For arsenic (As), the ionization energy is 9.79 eV. The ionization energy of sulfur (S) is 10.36 eV. The ionization energy of Bk is 6.20 eV. Tables give the ionization energy of titanium (Ti) as 6.83 eV.